Computed values

Calculations on cubic Ba1 Pd4 Sr1 in F-43m, no. 216 with r2SCAN yield an energy above hull of 15 meV/atom, a cohesive energy of 4.01 eV/atom, a states at Fermi level of 0.26 per eV per atom, an unenhanced Sommerfeld coefficient of 3.72 mJ/(mol K²) and a density of 8.64 g/cm³.

With r²SCAN+rVV10, we obtain for rhombohedral Ni2 Te3 in R-3m, no. 166 an energy above hull of 82 meV/atom, a cohesive energy of 3.62 eV/atom, a states at Fermi level of 0.68 per eV per atom, an unenhanced Sommerfeld coefficient of 8.05 mJ/(mol K²), a density of 7.94 g/cm³ and a formation energy with spin-orbit coupling of -0.150 eV/atom. In experiments on NiTe1.5 (alloy), the density is 7.87 g/cm³ (powder, X-ray density).

With r2SCAN, we obtain for orthorhombic In1 Rh2 in Pnma, no. 62 an energy above hull of 98 meV/atom, a cohesive energy of 4.67 eV/atom, a states at Fermi level of 0.93 per eV per atom, an unenhanced Sommerfeld coefficient of 6.57 mJ/(mol K²) and a density of 11.35 g/cm³.

Calculations on tetragonal Ag1 Mo1 Pd2 in P4/mmm, no. 123 with r2SCAN yield an energy above hull of 25 meV/atom, a cohesive energy of 4.22 eV/atom, a states at Fermi level of 0.55 per eV per atom, an unenhanced Sommerfeld coefficient of 5.20 mJ/(mol K²) and a density of 11.18 g/cm³.

Calculations on monoclinic Ru1 V2 in C2/m, no. 12 with r2SCAN yield an energy above hull of 47 meV/atom, a cohesive energy of 5.54 eV/atom, a states at Fermi level of 0.69 per eV per atom, an unenhanced Sommerfeld coefficient of 4.89 mJ/(mol K²) and a density of 8.50 g/cm³.

Calculations on BaPtAuBi2 in P21/m with r²SCAN+rVV10 yield an energy above hull of 0.0 meV/atom, a cohesive energy of 4.11 eV/atom, a states at Fermi level of 0.31 per eV per atom, an unenhanced Sommerfeld coefficient of 3.65 mJ/(mol K²), a density of 11.64 g/cm³ and a formation energy with spin-orbit coupling of -0.610 eV/atom.

Calculations on Co2NiGe in P4/mmm with r2SCAN yield an energy above hull of 57 meV/atom, a cohesive energy of 4.57 eV/atom, a states at Fermi level of 0.34 per eV per atom, an unenhanced Sommerfeld coefficient of 3.24 mJ/(mol K²) and a density of 9.08 g/cm³.

With r2SCAN, we obtain for AgGa6Al in P-1 an energy above hull of 110 meV/atom, a cohesive energy of 2.84 eV/atom, a states at Fermi level of 0.32 per eV per atom, an unenhanced Sommerfeld coefficient of 6.00 mJ/(mol K²) and a density of 6.16 g/cm³.

Calculations on orthorhombic Ir2 Sc7 Te2 in Imm2, no. 44 with r2SCAN yield an energy above hull of 6 meV/atom, a cohesive energy of 5.25 eV/atom, a states at Fermi level of 0.57 per eV per atom, an unenhanced Sommerfeld coefficient of 14.7 mJ/(mol K²), a density of 6.53 g/cm³ and a formation energy with spin-orbit coupling of -0.972 eV/atom.

Calculations on tetragonal Mn1 Pt5 Se1 in P4/mmm, no. 123 with r2SCAN yield an energy above hull of 144 meV/atom, a cohesive energy of 5.16 eV/atom, a states at Fermi level of 0.35 per eV per atom, an unenhanced Sommerfeld coefficient of 5.74 mJ/(mol K²), a density of 16.2 g/cm³ and a formation energy with spin-orbit coupling of -0.237 eV/atom.

With r2SCAN, we obtain for Ni5Ga2Ge in I4/mmm an energy above hull of 67 meV/atom, a cohesive energy of 4.37 eV/atom, a states at Fermi level of 0.42 per eV per atom, an unenhanced Sommerfeld coefficient of 7.92 mJ/(mol K²) and a density of 9.12 g/cm³.

With r²SCAN+rVV10, we obtain for anti-Th3P4-type Gd$_{4}$Sb$_{3}$ an energy above hull of 0.0 meV/atom, a cohesive energy of 4.90 eV/atom, a states at Fermi level of 0.15 per eV per atom, an unenhanced Sommerfeld coefficient of 2.45 mJ/(mol K²), a density of 8.30 g/cm³ and a formation energy with spin-orbit coupling of -1.253 eV/atom. As measured, Gd4Sb3 (I-43d) has a formation enthalpy of -811.8 kJ/mol (powder, 300 K, calorimetry).